DFT results

wurtzite GaN | HSE06 | calculated VBM–CBM gap: 3.19 eV [lab value: band gap = 3.4 eV (wurtzite, optical)]
Mn2V3W(PO4)6 (P1) | HSE06 | calculated smallest valence-to-conduction band separation at the same k-point: 2.15 eV
Cu₂HgGeSe₂S₂ (C2), copper vacancy (V_Cu), in the growth that favours it most | r²SCAN with HSE06 band edges | energy of defect formation with the Fermi level at the gap centre: 0.45 eV
La4Rh7Sb6 (Im-3m) | r2SCAN | Drude plasma energy ħΩ_p: 2.22 eV | root-mean-square Fermi velocity: 2.64 ×10⁵ m/s | resistivity–mean free path product (ρλ): 27.4 ×10⁻¹⁶ Ω m²
(010)-oriented ZnBeSe₂ surface (Pmc2₁), top layer ZnSe, then Be, from the bulk band edges | HSE06 | surface ionization potential (IP): 6.14 eV
LiAgF₂ (C2/m) | r2SCAN | atomic volume: 11.3 Å³/atom
Sc4GeAs2Se (P2/m) | r2SCAN | unscreened free-carrier plasma energy ħω_p: 2.32 eV | lowest principal unscreened plasma frequency: 2.10 eV | lowest-energy plasmon: 17.50 eV | solar energy absorption of an opaque layer: 58 % | T_vis of a 10 nm film: 33 % | spectral extent of optical hyperbolicity: 0.00 eV
MgIrBi (F-43m) | r2SCAN | elastic stiffness constant C11: 136 GPa | elastic stiffness constant C12: 72.3 GPa | elastic stiffness constant C44: 31.9 GPa
Cs2PdTe2 (Immm) | vdW-DF-C09 | atomic volume: 36.7 Å³/atom
Pd₂As (Cmc2₁) | r2SCAN | ρ(300 K): 85.0 micro-ohm cm
TiZn3 on GaSb(001) | r2SCAN | interfacial energy: 0.66 J/m^2
InGaAs₂(100) [zincblende (110)] with an InP(110) overlayer, coincidence cell 3 | HSE06 (remark: this method missed its lab check) | Ev(InP) - Ev(InGaAs₂): -0.49 eV | Ec(InP) - Ec(InGaAs₂): 0.31 eV
YNi₄Ga₈ (I4/mmm) | r2SCAN | interband contribution to ε2 at 0.5 eV: 59 | interband contribution to ε2 at 0.75 eV: 37 | interband contribution to ε2 at 1 eV: 43 | interband contribution to ε2 at 1.25 eV: 29 | interband contribution to ε2 at 1.5 eV: 23 | interband contribution to ε2 at 2 eV: 19
Tl₃Ba₂USe₆ (C2/m) | r²SCAN+rVV10 | maximum sphere-projected spin moment: 1.37 μB
CuZn2(PO4)2 (P-1) | HSE06 | maximum absolute site-projected moment within Cu spheres: 0.77 μB
Ti₄AlSb (C2/m), Sb-121 Mossbauer data | r2SCAN | Sb isomer shift δ (vs. InSb): 2.14 mm/s | Sb quadrupole interaction eQV_zz: -4.79 mm/s | principal component of the electric field gradient at the antimony site: 10.9 ×10²¹ V/m² | (Vxx − Vyy)/Vzz at the Sb site: 0.57
15R-BaMnO₃ | r2SCAN | bandwidth of the spin-wave dispersion: 83 meV | velocity of the slowest spin waves: 12 km/s
Ag2MnSiO4 (Pmn21) | HSE06 | calculated smallest valence-to-conduction band separation at the same k-point: 1.95 eV | calculated energy gap including spin-orbit interaction: 1.66 eV
InAl₄P₄As (R3m), neutral indium vacancy (V_In), 40-atom cell | TASK (remark: doubtful: the moment doesn't fit the electron count, so bands are partly filled on this k-mesh) | total magnetic moment per cell: 1.214 μB | largest atomic spin magnetic moment: 0.370 μB
Ti₄B₂C₂O (P-6m2) | r2SCAN | atomic volume: 9.6 Å³/atom
MgAl₃NOF₁₂ (Cm) | HSE06+D3 | enthalpy of formation: -3.17 eV per atom
Sc₂O₂Te (I4/mmm) | r2SCAN | atomic volume: 16.2 Å³/atom
Mg2CoGe2 (C2/m) | r2SCAN | atomic volume: 16.7 Å³/atom
VFe₂Pt₂ (C2/m), +2% uniaxial strain along [010], other dimensions held | PBEsol+DMFT | largest lasting magnetic moment of any d shell in the paramagnetic regime: 1.851 μB | maximum instantaneous local moment of a d shell: 2.427 μB | ratio of the quasiparticle effective mass to the band mass: 3.273